First-principles data

AlCrIrO$_{6}$ in P4$_{2}$nm by r²SCAN+U → hole eff. mass (ab plane) 2.1 m₀, hole effective mass along [001] 3.0 m₀
SnHPO$_{4}$ in P2$_{1}$/c, nitrogen incorporated on the oxygen sublattice (N$_{O}$), defect on 4e at 0.49, 0.08, 0.77, at the chemical potentials of the phases the host would decompose to by r²SCAN+rVV10 with HSE06 band edges (remark: further charges may be stable) → formation energy in the 0 charge state with the Fermi level at the valence band maximum 1.64 eV, formation energy in the -1 charge state with the Fermi level at the valence band maximum 3.11 eV
Rb$_{4}$Mg$_{2}$SnSi in Amm2 by r²SCAN → shear sound speed (polycrystalline) 1.623 km s⁻¹, Debye temperature from elastic constants 156.4 K
Zr$_{3}$In$_{2}$Al in P4/mmm, (110) facet, slab thickness = 4.4 Å by LDA → workfunction 3.90 eV
Li3MgSi4 in P41 by r²SCAN, from the optical spectrum → Drude plasma frequency 2.88 eV
Cs$_{2}$HfI$_{6}$ in Fm$\bar{3}$m by r²SCAN+rVV10 → shear modulus 7.7 GPa, elastic modulus 19.6 GPa, Poisson's ratio (μ) 0.27, ρ 5.16 g/cm3, bulk modulus B 13.9 GPa, universal anisotropy 0.68
NaSnP in P6$_{3}$mc, electrons by r²SCAN + spin-orbit coupling (remark: The undoped crystal's own electrons and holes change the coefficient by 10 μV/K or more up to 10¹⁸ per cm³ at 900 K, and the second set's often at heavier doping and lower temperature too. Those values hang on the gap, and on giving electrons and holes the same relaxation time. r2SCAN usually makes a gap too narrow. HSE06 gives these bands a gap of 1.04 eV) → Seebeck coefficient α for a doping density of 1e+18/cm³ at 900 K -354 uV/K, Seebeck coefficient α for a doping density of 1e+19/cm³ at 900 K -440 uV/K, Seebeck coefficient α for a doping density of 1e+20/cm³ at 900 K -256 uV/K, Seebeck coefficient α for a doping density of 1e+21/cm³ at 900 K -94 uV/K
Rb$_{2}$WO$_{2}$F$_{4}$ in C2/m by r²SCAN → fluorine 2p occupation number per atom 5.6, VBM-referenced center of mass of the occupied F 2p partial DOS -4.19 eV
C10H8Br2N2Zn in C2/c by r²SCAN+rVV10 → energy above the convex hull 196 meV atom⁻¹, energy of cohesion 4.93 eV/atom, ρ 2.20 g/cm3
BaMgTe$_{2}$ in Pnma, interstitial magnesium (Mg$_{i}$) by r²SCAN+rVV10 with HSE06 band edges (remark: further charges may be stable) → number of unpaired electrons in the +2 charge state 0.00, number of unpaired electrons in the +1 charge state 1
CdHgTe$_{2}$ in P4/mmm, 3:3 superlattice by HSE06 → electronic density of states near the Fermi level (within about 0.4 eV) 0.397 states/eV per atom
B$_{19}$La$_{14}$Zr$_{67}$ glass by r²SCAN (remark: a learned potential made the glass) → mass density 6.31 g/cm3
amorphous Ga26Te38Se36 by r²SCAN+rVV10 (remark: a learned potential made the glass) → mass density 5.107 g/cm3, Young's modulus E 23.515 GPa, average coordination number Z 2.847, mean bond distance 2.563 Å, formation energy per atom -0.309 eV/atom
Pb4Mg2S3Se3 in C2/m by MACE-MPA-0 (machine-learned potential) → E$_{form}$ -0.75 eV/atom
Ir$_{2}$InGa$_{2}$ in I4/mmm by r²SCAN → average Ir Bader charge -1.04 e, average In Bader charge 0.83 e, average Ga Bader charge 0.63 e
C$_{11}$H$_{8}$BrN$_{3}$O in P$\bar{1}$, P = 1 GPa by rVV10 → cell volume per atom 9.8 Å^3/atom; vs experiment: C11H8BrN3O (P-1) at ambient pressure: volume 10.68 Å³/atom (120 K, diffraction)
CaYHf$_{2}$N$_{4}$ in Imma, (110) facet by r²SCAN → specific surface energy 1.27 J m⁻²
YMg$_{11}$Al in C2/m by r²SCAN → reflectance at a wavelength of 450 nm 81 %, reflectance at a wavelength of 550 nm 79 %, reflectance at a wavelength of 633 nm 79 %, reflectance at a wavelength of 650 nm 79 %
amorphous Hf76Ta10Ti8Nb6 oxide by r²SCAN+rVV10 (remark: a learned potential made the glass) → mass density 8.516 g/cm3, Young's modulus E 129.919 GPa, mean number of nearest neighbours around a cation 6.256, mean bond distance 2.073 Å, formation energy per atom -3.547 eV/atom
amorphous HfSiO$_{4}$ covered by Ni$_{3}$Ru by r²SCAN with HSE06 band edges (remark: a learned potential made the glass; doubtful) → Schottky barrier Φ$_{p}$ 4.11 eV
PbHg$_{2}$TeO$_{6}$ in R$\bar{3}$ by r²SCAN → quadrupole asymmetry parameter for lead 0.00, electric field gradient V$_{zz}$ at Te 0.53 ×10²¹ V/m², quadrupole asymmetry parameter for tellurium 0.00, electric field gradient V$_{zz}$ at O 11.0 ×10²¹ V/m², quadrupole asymmetry parameter for oxygen 0.80
NH$_{3}$BH$_{3}$ in Cmc2$_{1}$ by r²SCAN+rVV10 → nitrogen 2p occupation number per atom 4.2, VBM-referenced center of mass of the occupied N 2p partial DOS -5.92 eV, hydrogen 1s occupation number per atom 0.7, VBM-referenced center of mass of the occupied H 1s partial DOS -3.29 eV, boron 2p occupation number per atom 2.5, VBM-referenced center of mass of the occupied B 2p partial DOS -1.20 eV
K$_{2}$LiGaSb$_{2}$ in Ibam, 121Sb Mössbauer spectrum by r²SCAN+rVV10 → isomer shift at Sb nuclei (InSb standard) 0.78 mm/s, e²qQ for Sb 9.88 mm/s, electric field gradient V$_{zz}$ at Sb -22.5 ×10²¹ V/m², quadrupole asymmetry parameter for antimony 0.15
Li$_{3}$Lu(BO$_{3}$)$_{2}$ in P2$_{1}$/c by r²SCAN → energy above the convex hull 7 meV atom⁻¹, energy of cohesion 6.00 eV/atom, ρ 4.28 g/cm3
Cs2MnW3O12 in R-3m by HSE06 → largest unsigned sphere-projected magnetic moment among manganese sites 2.55 Bohr magnetons
Ir$_{2}$CrGa in I4/mmm by r²SCAN → density of states at the Fermi level 0.28 per eV per atom
Sc$_{6}$Ag$_{5}$In in Cmmm by r²SCAN → ε″ (interband, 3 eV) 8.0, ε″ (interband, 5 eV) 7.8
Ca2Zn6Al in P-3m1 by r²SCAN → product of resistivity and electron mean free path along the least favourable axis 15.1 ×10⁻¹⁶ Ω m²
Ti$_{3}$VC$_{2}$Ga$_{2}$ in P3m1 by PBEsol → electrical resistivity at 300 K 28.9 μΩ-cm
Ta5Ga2C3 in R-3m by MS-PBEl (remark: doubtful: it includes the strain energy of another functional's geometry) → E$_{form}$ -0.55 eV/atom
2D heterostructure WTeS/GeS by r²SCAN+rVV10 with HSE06 band edges (remark: this method failed a lab check: barrier for holes) → band offset VBM(GeS) − VBM(WTeS) 0.498 eV
Si$_{3}$Ge(110) (P$\bar{4}$m2) [diamond structure (100)] on a BaO$_{2}$(001) (I4/mmm) substrate by r²SCAN+rVV10 with HSE06 band edges → band offset VBM(Si$_{3}$Ge) − VBM(BaO$_{2}$) 0.759 eV, band offset CBM(Si$_{3}$Ge) − CBM(BaO$_{2}$) -2.27 eV